Computed values

r2SCAN run on orthorhombic CdP₂ (remark: without LO-TO splitting) finished: highest Γ-point phonon frequency = 464 cm⁻¹ [experiment: CdP2 (P43212): highest zone-centre phonon = 465.7 cm⁻¹ (single crystal, infrared reflectance)]
PBEsol run on La₂IrAg in P4/mmm (remark: without LO-TO splitting) finished: highest Γ-point phonon frequency = 150 cm⁻¹
PET-OMat-S (machine-learned potential) run on Fe₃AlB₄ in Pmmm (remark: without LO-TO splitting) finished: highest Γ-point phonon frequency = 873 cm⁻¹
r2SCAN run on Li₂GeMoN₄ in I-4, ε_biax = +1% in the (001) plane (remark: without LO-TO splitting) finished: highest Γ-point phonon frequency = 926 cm⁻¹
PBEsol run on Zr₂PdZn in P4/mmm (remark: without LO-TO splitting) finished: highest Γ-point phonon frequency = 205 cm⁻¹
HSE12 run on Ta₂Co₃Cu in R-3m (remark: without LO-TO splitting) finished: highest Γ-point phonon frequency = 429 cm⁻¹
r2SCAN run on AgBi₂VO₆ in R3 (remark: without LO-TO splitting) finished: highest Γ-point phonon frequency = 721 cm⁻¹
rVV10 run on HfZrPtSe₆ in P3m1 (remark: without LO-TO splitting) finished: highest Γ-point phonon frequency = 246 cm⁻¹
PBEsol run on AgAlO2 in P63/mmc (remark: without LO-TO splitting) finished: highest Γ-point phonon frequency = 782 cm⁻¹ [experiment: AgAlO2 (3-layer polytype, R-3m): highest zone-centre phonon = 711 cm⁻¹ (powder, Raman)]
HSE06 run on CaZnAl₆ in P4/mmm (remark: without LO-TO splitting) finished: highest Γ-point phonon frequency = 412 cm⁻¹
r²SCAN+U run on Sr₂YMn₃O₈ in P4/mmm (remark: without LO-TO splitting) finished: highest Γ-point phonon frequency = 568 cm⁻¹
HSE06 run on YScPd₂ in Fm-3m, using the YScCu₂ cell parameters (remark: without LO-TO splitting) finished: highest Γ-point phonon frequency = 214 cm⁻¹
PET-OMat-S+D3(BJ) (machine-learned potential) run on Hg₃ZnS₂Te₂ in Pmm2 (remark: without LO-TO splitting) finished: highest Γ-point phonon frequency = 250 cm⁻¹
r2SCAN run on AgHfGeO₅ in C2/c (remark: has imaginary modes; without LO-TO splitting) finished: highest Γ-point phonon frequency = 860 cm⁻¹
PBEsol run on Ba₂AuIn₃ in Cm, ε_biax = +3% in the (001) plane (remark: without LO-TO splitting) finished: highest Γ-point phonon frequency = 125 cm⁻¹
LDA run on Hf₂SSe₂Te in P3m1 (remark: without LO-TO splitting) finished: highest Γ-point phonon frequency = 301 cm⁻¹
MACE-MPA-0 (machine-learned potential) run on YScO3 in Imma (remark: without LO-TO splitting) finished: highest Γ-point phonon frequency = 663 cm⁻¹
MACE-MPA-0 (machine-learned potential) run on Cd2AlBiO6 in R3 (remark: without LO-TO splitting) finished: highest Γ-point phonon frequency = 589 cm⁻¹
HSE06 run on Sr₂CuZn in R3m, +3.6% uniaxial deformation along [11-20] (remark: without LO-TO splitting) finished: highest Γ-point phonon frequency = 152 cm⁻¹
HISS run on Hf₃P₄ in R-3m (remark: without LO-TO splitting) finished: highest Γ-point phonon frequency = 361 cm⁻¹
r2SCAN run on α-Zn₂V₂O₇ (remark: without LO-TO splitting) finished: highest Γ-point phonon frequency = 979 cm⁻¹
PBEsol run on LaPdGe in I4₁md (remark: without LO-TO splitting) finished: highest Γ-point phonon frequency = 237 cm⁻¹
SevenNet-0 (machine-learned potential) run on In₄Al₃NP₆ in R3m, using the Ga₄Al₃NP₆ cell parameters (remark: without LO-TO splitting) finished: highest Γ-point phonon frequency = 492 cm⁻¹
r2SCAN run on Ba₃SiSe₅ in I4/mcm (remark: without LO-TO splitting) finished: highest Γ-point phonon frequency = 440 cm⁻¹